DFT results

formula, symmetry, case, method, V/N [Å³ per atom], expt.
BaLaBi2S6, P21/c, -, r2SCAN+rVV10, 26, -
tetragonal C4 Co1 Hg1 N4 Se4, #82, -, DFT-PBEsol, 22, "volume 21.00 Å³/atom (213 K, diffraction)"
LaMn6As4, P-6m2, -, DFT-r2SCAN, 18, -
tetragonal Ru-Co-Al compound Ru4CoAl5, #123, -, DFT-r2SCAN, 13, -
HfPdNiZn, F-43m, -, MACE-MPA-0 (machine-learned potential), 15, -
monoclinic Sc2 Se1 Te2, #9, -, DFT-r2SCAN, 28, -
TiSe2, Fd-3m, -, r2SCAN+rVV10, 22, TiSe2 (P-3m1): volume 21.80 Å³/atom (diffraction)
HfV3O9, Ama2, -, DFT-HSE06, 19, -
orthorhombic Mg-Ga-Al compound Mg5GaAl2, #63, -, DFT-r2SCAN, 20, -
cubic Ag1 F6 Te1, #225, -, vdW-DF-cx, 20, -
cubic double perovskite Sr2AlNbO6, -, -, DFT-r2SCAN, 12, -
monoclinic Ba-Sr-Sn compound BaSr7Sn16, #6, -, PET-OMat-S (machine-learned potential), 34, -
wurtzite GeC, P63mc, -1.5% biaxial strain in the (0001) plane, GFN1-xTB (tight binding), 12, -
monoclinic F5 H2 N1 Te1, #4, -, PET-OMAD-S+D3(BJ) (machine-learned potential), 13, "volume 12.69 Å³/atom (160 K, diffraction)"
rhombohedral zinc lead telluride ZnPb3Te4, #160, -, DFT-r2SCAN, 41, -
HfZrNi, Ima2, -, DFT-r2SCAN, 18, -
monoclinic Ge1 Si1 Sn2, #12, -, GFN1-xTB (tight binding), 27, -
monoclinic bismuth cadmium sulfide Bi2CdS4, #12, -, BEEF-vdW, 26, -
monoclinic As1 Hg3 O5, #14, -, DFT-r2SCAN, 16, -
rhombohedral cadmium mercury zinc sulfide CdHgZn2S4, #160, -, DFT-r2SCAN, 23, -
tetragonal cesium rubidium lithium telluride CsRbLi2Te2, #99, -, DFT-PBEsol, 33, -
monoclinic sodium silver yttrium fluoride Na2AgYF6, #14, -, DFT-r2SCAN, 15, -
trigonal Ge7 Si1 Sn4, #156, -, DFT-r2SCAN, 26, -
hexagonal potassium calcium scandium fluoride KCaScF6, #174, -, DFT-PBEsol, 12, -